DFT results

When CaSiF6 (calcium silicofluoride) in R-3 (under uniaxial strain of -2% in the [0001] direction) is calculated with PBE0, the computed smallest direct gap is 10.58 eV and the median energy of the optical transitions is 20.26 eV. When Al5InAsSb5 in P3m1 ((11-20)-plane biaxial strain: +1.5%) is calculated with PBEsol, the computed smallest direct gap is 0.309 eV. We ran PBEsol on Cd2Mg2KAs3 in R-3m (remark: doubtful: the gap is so narrow that the bands may be crossed or inverted) and found that its computed smallest direct gap is 0.136 eV. When ScCaLiF6 in P3 is calculated with DD-RSH-CAM, the computed smallest direct gap is 13.38 eV. We ran HISS on Ge2AlTaO6 in Pmm2 and found that its computed smallest direct gap is 3.984 eV and its hole mass (harmonic mean over directions) is 0.640 m_e. When rhombohedral molybdenum(IV) sulfide (under biaxial strain of -2.4% in the (0001) plane, other dimensions fixed) is calculated with B1WC, the computed smallest direct gap is 2.805 eV. When PbSnCl4 in P-1 is calculated with DD-RSH-CAM, the computed smallest direct gap is 4.816 eV. We ran HSE06 on Cd2SiSeS3 in P1 (lattice fixed to that of Hg2SiSeS3) and found that its computed smallest direct gap is 3.007 eV. We ran HSE06 on Mg2SnCa2Se5 in I4mm and found that its computed smallest direct gap is 0.733 eV. When antiperovskite SnCa3O is calculated with HSE06, the computed smallest direct gap is 0.451 eV. Experiment gives unstrained AgAlSe2 (chalcopyrite, I-42d) a band gap of 2.55 eV. We ran PBE0 on AgAlSe2 (silver aluminum diselenide) in P3m1 (under uniaxial strain of +1.5% in the [1-100] direction) and found that its computed smallest direct gap is 2.674 eV, its energy relative to the unstrained cell is 1.118 meV/atom and its uniaxial stress, positive in tension is 1.084 GPa. As measured, In2S3 (β, I41/amd) has a smallest direct gap of 2.03 eV (300 K, optical). We ran optB88-vdW on In2S3 (indium sulphide) in C2/m and found that its computed smallest direct gap is 0.925 eV. We ran LDA on AlGa2As3(100) in C2 (film thickness 6.0 Å) and found that its computed smallest direct gap is 0.155 eV. We ran WC on Sn7SSe5Te in R3m (remark: doubtful: the cells may differ in a second way, such as a distortion that only some of them made, so their differences needn't come from the stated change) and found that its computed smallest direct gap is 0.232 eV. We ran HISS on PtN2 (platinum dinitride) in Pa-3 ((001)-plane biaxial strain: -0.8%) and found that its computed smallest direct gap is 3.652 eV. We ran HSE06 on LiPoO2Br in P21/m and found that its computed smallest direct gap is 4.470 eV. We ran PBEsol on MgS2 in Pa-3 ((001)-plane biaxial strain: -2%) and found that its computed smallest direct gap is 2.379 eV. When CdCN2 (cadmium carbodiimide) in R-3m (under uniaxial strain of -0.75% in the [11-20] direction) is calculated with HSE06, the computed smallest direct gap is 3.700 eV. As measured, Cd0.25Zn0.75S (alloy, P63mc) has a band gap of 3.2 eV (film, optical absorption). When CdZn3S4 in Amm2 (+0.8% biaxial strain in the (001) plane) is calculated with B3LYP, the computed smallest direct gap is 3.107 eV. When Y6WO12 in R-3 (+1.2% uniaxial strain along [0001]) is calculated with DD-RSH-CAM, the computed smallest direct gap is 6.107 eV. In the lab, bulk InCd2CuSe4 (alloy, F-43m) shows a band gap of 1.05 eV. When InCd2CuSe4(010) in Cm (film thickness 6.3 Å) is calculated with HISS, the computed smallest direct gap is 1.795 eV. When Mg3Zn2O5 in R-3m is calculated with r2SCAN, the computed smallest direct gap is 3.655 eV. In the lab, Bi2S3 (Pnma) shows a smallest direct gap of 1.7 eV (electrodeposited film). We ran HSE06+D3(BJ) on bismuthinite (Bi2S3) in Pnma (-0.75% biaxial strain in the (100) plane) and found that its computed smallest direct gap is 1.905 eV, its energy relative to the unstrained cell is 0.873 meV/atom and its mean in-plane stress, positive in tension is -0.829 GPa. When C3H3BrN2O3 in P21/m (+1% biaxial strain in the (100) plane, other dimensions held) is calculated with HSE06+D3, the computed smallest direct gap is 4.339 eV, the energy relative to the unstrained cell is -0.059 meV/atom and the mean in-plane stress, positive in tension is 0.263 GPa. When BiCdKCl6 in P312 is calculated with r2SCAN, the computed smallest direct gap is 4.447 eV. When Sc4GaInN6 in Cm is calculated with HSEsol+SOC, the computed smallest direct gap is 2.568 eV. We ran B3LYP on MgRb2GeTe4 in I-42m (under biaxial strain of +1.6% in the (100) plane, other dimensions fixed) and found that its computed smallest direct gap is 2.132 eV. We ran evGW0@r2SCAN on Rb2TiCl6 (rubidium hexachlorotitanate(IV)) in P-3m1 and found that its computed smallest direct gap is 5.434 eV. We ran TPSSh on Zn2CdSeTe2 in P3m1 (under uniaxial strain of +1.5% in the [11-20] direction) and found that its computed smallest direct gap is 0.875 eV. When BiCa2K2As in P4mm ((001)-plane biaxial strain: +0.75%) is calculated with HSE06, the computed smallest direct gap is 1.668 eV. We ran PBEsol on Be3CdHg3S7 in R3m (-0.5% uniaxial strain along [0001]) and found that its computed smallest direct gap is 0.314 eV. Measurements on unstrained Al2O3 (α (sapphire), R-3c) find a band gap of 8.8 eV. We ran DD-PBE0 on theta-aluminium oxide (under uniaxial strain of +1.6% in the [100] direction) and found that its computed smallest direct gap is 8.217 eV.